First-principles data

CaInSnH (P3m1) by r²SCAN+rVV10 -> m*_DOS,e 0.95 m_e, electron effective mass in the lightest direction 0.17 m_e, effective electron mass mn* in the direction of largest mass 0.52 m_e, vertical energy gap from the conduction band edge to the next band up 1.01 eV, m*_DOS,h 0.31 m_e, effective hole mass mh* along the direction of smallest mass 0.12 m_e
GaGe2As3 (R3m) by r²SCAN+D4 -> net magnetic moment μ 0.00 μB per atom
Ra2FeRuO6 (P63mc) by r²SCAN+U -> cell volume per atom 14.3 Å3/atom
TiWN (I41md) by r2SCAN meta-GGA -> softest optical mode frequency at q = 0 (negative if unstable) 120.6 cm^-1
YV6Ge6 (P6/mmm) by r2SCAN meta-GGA -> density ρ 6.92 g/cm^3, cohesive energy 4.73 eV atom⁻¹, density of states at the Fermi level 0.28 per eV per atom
wurtzite zinc(II) sulfide, -2% uniaxial strain along [0001] by Stillinger-Weber (force field) -> cell volume per atom 19.7 Å3/atom; vs lab value: unstrained ZnS (P63mc): volume = 19.81 Å³/atom (diffraction)
BaRh3Ge2 (Imma) by r2SCAN meta-GGA -> density ρ 9.00 g/cm^3, formation energy ΔEcp relative to the most competing phases -29 meV/atom, cohesive energy 5.07 eV atom⁻¹, density of states at the Fermi level 0.31 per eV per atom
rutile-type ruthenium oxide by DFT (PBEsol) -> ρλ along the c-axis 11.18 10⁻¹⁶ Ω m²